DFT results

Calculations on Mn5RuV6 in Immm with r²SCAN yield a magnetisation of 0.066 T and a spin polarisation at Fermi level of 22 %. Calculations on Ni2Pd3Ti4 in C2/m with r²SCAN yield a magnetisation of 0.22 T and a spin polarisation at Fermi level of 20 %. Calculations on La2Pa2Te7 in Imm2 with r2SCAN+rVV10 yield a magnetisation of 0.064 T and a spin polarisation at Fermi level of 62 %. Calculations on CaCrO12P4 in C2/c with r2SCAN+U yield a magnetisation of 0.20 T. With r²SCAN, we obtain for CdCeNi4 in F-43m a magnetisation of 0.008 T and a spin polarisation at Fermi level of -8 %. With r²SCAN, we obtain for Ag2Ba3 in R-3 a magnetisation of 0.015 T and a spin polarisation at Fermi level of 9 %. Calculations on SbScSeY in R3m with r2SCAN+rVV10 yield a magnetisation of 0.074 T and a spin polarisation at Fermi level of 18 %. With r2SCAN+U, we obtain for Cu2Fe3O24P6Ti in P1 a magnetisation of 0.12 T and a spin polarisation at Fermi level of -10 %. Calculations on Ce2CoS5Ti in Cmc2_1 with r²SCAN yield a magnetisation of 0.13 T. Calculations on Na4Cr3VSe8 in R-3m with r²SCAN yield a magnetisation of 0.39 T. With r²SCAN, we obtain for tetragonal Heusler CoRh2Sb a magnetisation of 0.44 T and a spin polarisation at Fermi level of 5 %. Measurements on it find a saturation moment per atom of 0.65 μB (tetragonal D0_22 Heusler, single crystal, 2 K, magnetometry). Calculations on Fe4MgO16P4 in Pm with r2SCAN+U yield a magnetisation of 0.081 T. With r²SCAN, we obtain for NpO8Pb2Tl in Cmmm a magnetisation of 0.082 T and a spin polarisation at Fermi level of -12 %.